{"formula": "ScInN2", "sg": "R-3m, #166", "xc": "DFT (PBEsol)", "softest optical mode frequency at q = 0 (negative if unstable) [1/cm]": 133.2}
{"formula": "Ge2P2Te", "case": "sheet, two layers, turned 180°, P over a deeper P", "xc": "r2SCAN+D3(BJ)", "DOS within ~0.2 eV of E_F [states/eV per atom]": 0.366}
{"formula": "ThMn2Ga2", "sg": "I4/mmm, #139", "xc": "r2SCAN meta-GGA", "max. atomic moment [Bohr magnetons]": 3.71, "μ_0M [T]": 0.00, "absolute value of the spin polarization at E_F [%]": 0.0, "energetic preference for ferromagnetism over the lowest-lying alternative ordering [meV per magnetic atom]": -161.4}
{"formula": "Li2MgBr4", "sg": "Cmmm, #65", "xc": "r2SCAN meta-GGA", "magnetic moment per atom [μB/atom]": 0.00}
{"formula": "NaLiBe2F6", "sg": "I-42d", "xc": "r2SCAN+rVV10", "crystal density [g/cm³]": 2.19, "cohesion energy [eV atom⁻¹]": 4.91}
{"formula": "MgAlB5C3", "sg": "Pm, #6", "xc": "HSE06 hybrid DFT", "E_form [eV atom⁻¹]": 0.03}
{"formula": "BaGa2Ge2", "sg": "I4/mmm, #139", "xc": "anisotropic Eliashberg theory in PBEsol", "critical temperature within the anisotropic Migdal–Eliashberg formalism [K]": 0.9}
{"formula": "LiFeBO3", "sg": "P63/m, #176", "xc": "r2SCAN+U", "max. atomic moment [Bohr magnetons]": 3.33, "μ_0M [T]": 0.00, "energetic preference for ferromagnetism over the lowest-lying alternative ordering [meV per magnetic atom]": -4}
{"formula": "cubic BaFeO3", "xc": "r2SCAN+U", "crystal density [g/cm³]": 6.44, "E_hull (compound itself excluded from the hull) [meV/atom]": 47, "N(E_F) [per eV per atom]": 0.17, "measured": "BaFeO3 (perovskite type): density 6.303 g/cm³ (X-ray cell volume)"}
{"formula": "Ca2BeSi2O7", "sg": "P-421m, #113", "xc": "r2SCAN meta-GGA", "crystal density [g/cm³]": 3.12, "E_hull (compound itself excluded from the hull) [meV/atom]": -11, "cohesion energy [eV atom⁻¹]": 6.34, "measured": "density 3.03 g/cm³ (gugiaite)"}
{"formula": "TaNbB2", "sg": "P4/mmm", "xc": "PET-OMAD-S (machine-learned potential)", "average volume per atom [Å³/atom]": 12.0}
{"formula": "B2 LaIn", "xc": "r2SCAN meta-GGA", "average volume per atom [Å³/atom]": 31.0}
{"formula": "KCuZrTe3", "sg": "Cmcm, #63", "xc": "HSE06+D3", "E_form [eV atom⁻¹]": -0.94}
{"formula": "TaOF2", "sg": "C2/m, #12", "case": "(100) surface", "xc": "HSE06, with the vacuum from r2SCAN+rVV10", "surface HSE06 ionisation potential (IP) [eV]": 6.41, "HSE06 electron affinity of the most stable surface [eV]": 5.01}
{"formula": "V2SiO5", "sg": "Fddd, #70", "xc": "r2SCAN+U", "magnetic moment per atom [μB/atom]": 0.00}
{"formula": "RbAl3Ge3", "sg": "Pm-3n, #223", "xc": "r2SCAN+rVV10", "average volume per atom [Å³/atom]": 25.5}
{"formula": "La8Ru4I3", "sg": "R-3m, #166", "xc": "r2SCAN+rVV10", "magnetic moment per atom [μB/atom]": 0.00}
{"formula": "LiNiAl5", "sg": "P4/mmm, #123", "xc": "r2SCAN meta-GGA", "crystal density [g/cm³]": 3.10, "cohesion energy [eV atom⁻¹]": 3.74, "N(E_F) [per eV per atom]": 0.289}
{"formula": "KCdAs3O6", "sg": "P3", "xc": "r2SCAN meta-GGA", "E_hull (compound itself excluded from the hull) [meV/atom]": 90}
{"formula": "BeGeF4", "sg": "P21/m, #11", "xc": "r2SCAN meta-GGA", "optical dielectric constant calculated with r2SCAN": 2.34}
{"formula": "LaPt2B", "sg": "P6222, #180", "xc": "r2SCAN meta-GGA", "E_form [eV atom⁻¹]": -1.01}
{"formula": "NaBaLaI6", "sg": "P3, #143", "xc": "r2SCAN+rVV10", "E_form [eV atom⁻¹]": -1.79}
{"formula": "BiSbSe3", "case": "sheet, parallel-stacked bilayer with Se directly above non-interfacial Se", "xc": "PBEsol+D3", "bilayer binding energy [J/m²]": 0.483}
{"formula": "fcc copper", "case": "at a pressure of 3 GPa", "xc": "DFT (PBE)", "DOS within ~0.2 eV of E_F [states/eV per atom]": 0.302, "average Fermi velocity [10⁵ m/s]": 10.92}
{"formula": "LuAgTe2", "sg": "P3m1, #156", "xc": "r2SCAN+rVV10", "magnetic moment per atom [μB/atom]": 0.00}
{"formula": "2H-SnS2", "sg": "P-3m1", "case": "+1% biaxial strain in the (0001) plane, other dimensions held", "xc": "PBE+D3(BJ)", "⟨d_NN⟩ [Å]": 2.593, "shortest S–neighbor distance in the first coordination shell [Å]": 2.593, "maximum distance from S to its first-shell neighbors [Å]": 2.593}
{"formula": "Ca2N (dicalcium nitride)", "sg": "R-3m, #166", "case": "+1.5% (0001) biaxial strain", "xc": "revPBE", "average volume per atom [Å³/atom]": 24.9, "measured": "unstrained Ca2N (R-3m): volume 24.02 Å³/atom (298 K, diffraction)"}
{"formula": "stishovite (SiO2)", "sg": "P42/mnm", "xc": "RPBE+D3", "average volume per atom [Å³/atom]": 8.0, "measured": "volume 7.76 Å³/atom (diffraction)"}
{"formula": "O3-sodium chromite", "sg": "R-3m, #166", "case": "neutral sodium vacancy defect, pure-element reservoirs, 28-atom supercell", "xc": "DFT (PBEsol)", "remark": "not the ground state", "defect formation enthalpy ΔH_f [eV]": 1.43}
{"formula": "Ce3Ga", "sg": "Pm-3m, #221", "xc": "r2SCAN meta-GGA", "average volume per atom [Å³/atom]": 26.0}
{"formula": "ZrSe3 (zirconium triselenide)", "sg": "P21/m, #11", "case": "sheet, 2-layer", "xc": "r2SCAN+D3(BJ)", "cleavage energy E_cl [J/m²]": 0.37}
{"formula": "MgZn3O4", "sg": "Pm-3m, #221", "xc": "r2SCAN meta-GGA", "E_form [eV atom⁻¹]": -1.90}